Computed values

PBE+rVV10L predicts that wurtzite BP has a hole effective mass (harmonic mean over directions) of 0.363 mₑ.

r2SCAN with spin-orbit coupling predicts that rubidium hafnium sulfide (Rb4HfS4) (I-42m, #121) has a fraction of the CBM spin texture along a single axis (r2SCAN) of 50 %, a r²SCAN spin-splitting energy ΔE at the CBM of 0.000 meV, a r2SCAN spin splitting at the valence band maximum of 0.000 meV, a CBM Rashba splitting parameter calculated with r²SCAN of 0.05 eV Å and a Rashba spin-orbit coupling strength at the top of the valence band in r2SCAN of 0.02 eV Å.

HSE06 hybrid DFT gives NaGe2N3 (Cmc21, #36) a calculated direct band gap of 0.77 eV.

r2SCAN+rVV10 predicts that potassium chromium oxide (KCrO2) (Cmcm, #63) has a calculated density of 3.17 g/cm3 and a cohesive energy of 4.44 eV atom⁻¹.

r2SCAN+rVV10 predicts that AgAl2SbTe2 (I-4m2, #119) has a mean atomic volume of 30 Å3/atom.

DFT (PBE) predicts that lanthanum boride (LaB6) (Pm-3m, #221) (-1.6% biaxial strain in the (001) plane) has a density of states within about 0.2 eV of the Fermi energy of 0.128 states/eV per atom, an elastic strain energy of 8.561 meV/atom and a direction-averaged in-plane stress σ_ip (positive for tension) of -8.497 GPa.

PET-OMAD-S (machine-learned potential) gives Pb3STe2 (P-3m1, #164) an elastic tensor component C44 of 39.60 GPa, a Voigt-Reuss-Hill Poisson ratio ν_VRH of 0.315, a longitudinal acoustic velocity (polycrystalline average) of 2.939 km s⁻¹, a shear sound speed (polycrystalline) of 1.529 km s⁻¹ and a Debye characteristic temperature from elastic data of 162.7 K.

PBEsol, Reuss's bound at 300 K gives protactinium phosphide (Pa3P4) (I-43d, #220) a B_R (300 K, PBEsol) of 137.3 GPa.

MACE-MPA-0 (machine-learned potential) predicts that barium copper selenide (BaCu2Se2) (I4/mmm, #139) (-1% biaxial strain in the (001) plane) has an elastic strain energy of 1.090 meV/atom and a direction-averaged in-plane stress σ_ip (positive for tension) of -0.799 GPa.

r2SCAN meta-GGA gives aragonite-type EuCO3 a mean atomic volume of 13 Å3/atom.

GFN1-xTB (tight binding) gives fluorite-type CoSi2 (Fm-3m) (-1% uniaxial strain along [110]) a mean atomic volume of 14 Å3/atom. Measurements on unstrained CoSi2 (Fm-3m) find a volume of 12.87 Å³/atom (diffraction).

r2SCAN+U fit to orders, Monte Carlo predicts that barium bismuth iron oxide (Ba2BiFeO6) (Fm-3m, #225) (transition: Néel) has a T_N from exchange constants fitted to spin-configuration energies of 133 K.

r2SCAN meta-GGA gives lanthanum iridium carbide (LaIrC2) (Amm2, #38) a calculated density of 9.70 g/cm3, a cohesive energy of 6.96 eV atom⁻¹ and a N(E_F) of 0.17 per eV per atom.

r2SCAN meta-GGA gives sodium niobium nitride (NaNbN2) (Pna21, #33) a magnetic moment per atom of 0.0 Bohr magnetons per atom.

r2SCAN+rVV10 gives CH3NH3SnI3 (Pm, #6) a ΔE_f of -0.4 eV atom⁻¹.

HSE06 hybrid DFT gives BiBeHBO4(OH) (Cc) a calculated band gap of 5.4 eV.

DFT (PBEsol) gives zinc-blende AlAs (F-43m) (+1.5% biaxial strain in the (110) plane) a lowest optical phonon frequency at Γ (imaginary shown as negative) of 342.2 cm-1.

r2SCAN meta-GGA gives ScRh6GeP3 (P-6, #174) a bulk modulus of 177 GPa.

r2SCAN meta-GGA gives Sr2CrOsO6 (Fm-3m) a calculated density of 7.18 g/cm3, a formation energy ΔE_cp relative to the most competing phases of -76 meV/atom and a cohesive energy of 5.65 eV atom⁻¹.

RPBE predicts that intermetallic RuRhAl2 (P4/mmm, #123) has a mean atomic volume of 14 Å3/atom.

DFT (PBEsol) gives intermetallic LiPt5 (P6/mmm, #191) a lowest optical phonon frequency at Γ (imaginary shown as negative) of -74.96 cm-1.

r2SCAN+U+rVV10 gives CsTi2BrCl4 (Cmmm, #65) a calculated density of 3.36 g/cm3.

MACE-MPA-0+D3(BJ) (machine-learned potential) gives a nanosheet of ordered Sb2Se2.5S0.5 (Pmn21, #31) (1 layer) a cleavage energy of 0.5 J/m^2.

r2SCAN meta-GGA predicts that SrFeO(BO3) (P-6) has a ΔE_f of -2.5 eV atom⁻¹.

DFT (PBEsol) gives Si2CSn (Fmm2, #42) a lowest optical phonon frequency at Γ (imaginary shown as negative) of 133.7 cm-1.

r2SCAN meta-GGA predicts that Li4Sr3Mn2N6 (C2/m) has a calculated density of 4.32 g/cm3, a formation energy ΔE_cp relative to the most competing phases of 46 meV/atom and a cohesive energy of 3.88 eV atom⁻¹.

r2SCAN meta-GGA predicts that Ca2YAs2 (R-3m) has a ΔE_f of -1.3 eV atom⁻¹.

GW (G0W0 from PBE) gives ordered AlP0.5Sb0.5 (R3m, #160) (-1% biaxial strain in the (0001) plane) a calculated smallest valence-to-conduction band gap at the same k-point of 1.189 eV.

r2SCAN meta-GGA gives iridium selenide (IrSe2) (P42/mnm, #136) a density of states within about 0.2 eV of the Fermi energy of 1.123 states/eV per atom.

EAM (force field) predicts that intermetallic WMoCuAl5 (P4/mmm, #123) has a lowest optical phonon frequency at Γ (imaginary shown as negative) of 78.60 cm-1.

LAK gives strontium gallium tin hydride (SrGaSnH) (P3m1, #156) (on the lattice of SrGaGeH) a hole effective mass (harmonic mean over directions) of 0.113 mₑ.

r2SCAN meta-GGA predicts that Ta9B4C7 (R-3m) has a calculated density of 13.87 g/cm3, a formation energy ΔE_cp relative to the most competing phases of 17 meV/atom, a cohesive energy of 8.17 eV atom⁻¹ and a N(E_F) of 0.24 per eV per atom.